First-principles data

At the PBE+U level, FeV2O4 (Fd-3m) (remark: in the listed cell's axes, as a mean over any domains of the calculated Fddd structure) shows an elastic tensor component C11 of 219 GPa, an elastic tensor component C12 of 135 GPa, an elastic tensor component C13 of 135 GPa, an elastic tensor component C33 of 219 GPa, an elastic tensor component C44 of 73.0 GPa and an elastic tensor component C66 of 73.0 GPa.
According to HSE06, the Ni-Cu-In compound Ni2CuIn (Fm-3m) (remark: doubtful: the cell is unstable against strain in DFT) has an elastic tensor component C11 of 129.7 GPa, an elastic tensor component C12 of 156.1 GPa and an elastic tensor component C44 of 90.21 GPa.
At the PBEsol level, the Ta-Ni compound TaNi3 (Pm-3n) (remark: doubtful: the cell is unstable against strain in DFT) shows an elastic tensor component C11 of 424.1 GPa, an elastic tensor component C12 of 144.2 GPa and an elastic tensor component C44 of -21.00 GPa.
According to B3LYP, A15 Cr3Si (remark: in the listed cell's axes, as a mean over any domains of the calculated R-3c structure) has an elastic tensor component C11 of 147 GPa, an elastic tensor component C12 of 55.7 GPa, an elastic tensor component C13 of 55.7 GPa, an elastic tensor component C33 of 147 GPa, an elastic tensor component C44 of 73.8 GPa and an elastic tensor component C66 of 73.8 GPa. In experiments on it, the C11 is 415.5 GPa (single crystal, ultrasonic wave speeds), the C12 is 98.7 GPa and the C44 is 129 GPa.
At the B3LYP level, Ir shows an elastic tensor component C11 of 583 GPa, an elastic tensor component C12 of 220 GPa and an elastic tensor component C13 of 220 GPa. In the lab, it shows a C11 of 600 GPa (fcc, single crystal, 298 K) and a C12 of 242 GPa (single crystal, 300 K).
At the B3LYP level, Fe2SiO4 (Pnma) (remark: from a calculation that gave no moduli) shows an elastic tensor component C11 of 159 GPa, an elastic tensor component C12 of 88.4 GPa, an elastic tensor component C13 of 65.1 GPa, an elastic tensor component C33 of 244 GPa, an elastic tensor component C44 of 32.4 GPa and an elastic tensor component C66 of -20.9 GPa.
According to PBEsol, lithium bismuth titanium oxide (LiBiTi2O6) (P4mm) (remark: doubtful: the cell is unstable against strain in DFT) has an elastic tensor component C11 of 234.9 GPa, an elastic tensor component C12 of 40.16 GPa, an elastic tensor component C13 of 65.38 GPa, an elastic tensor component C33 of 55.79 GPa and an elastic tensor component C44 of -13.79 GPa.
According to r2SCAN, the Co-Ni-Al compound CoNi2Al3 (P4/mmm) (keeping the CoNi2Ga3 lattice) (remark: doubtful: two programs disagree under PBEsol) has an elastic tensor component C11 of 277.0 GPa, an elastic tensor component C33 of 214.6 GPa, a Poisson's ratio from the Hill-averaged bulk and shear moduli of 0.262 and a longitudinal wave velocity of the polycrystalline aggregate of 7.005 km/s.
At the SevenNet-0 (machine-learned potential) level, Ba2Rh2Si (R-3m) shows an elastic tensor component C11 of 59.78 GPa, an elastic tensor component C12 of 30.61 GPa, an elastic tensor component C13 of 1.99 GPa, an elastic tensor component C33 of 20.18 GPa and an elastic tensor component C44 of 0.00 GPa.
According to RPBE, beta-GaS (remark: it relaxed far from the starting structure; from a calculation that gave no moduli) has an elastic tensor component C11 of 79.7 GPa, an elastic tensor component C12 of 17.5 GPa, an elastic tensor component C13 of 0.5 GPa, an elastic tensor component C33 of 1.8 GPa, an elastic tensor component C44 of 0.2 GPa and an elastic tensor component C66 of 31.1 GPa. Measurements on it find a C11 of 122 GPa (Brillouin scattering by Polian et al.), a C12 of 33 GPa (295 K, ultrasound), a C13 of 15 GPa (β, single crystal, Brillouin scattering), a C33 of 38 GPa (Brillouin scattering by Polian et al.), a C44 of 8 GPa and a C66 of 44.3 GPa (Brillouin scattering by Polian et al.).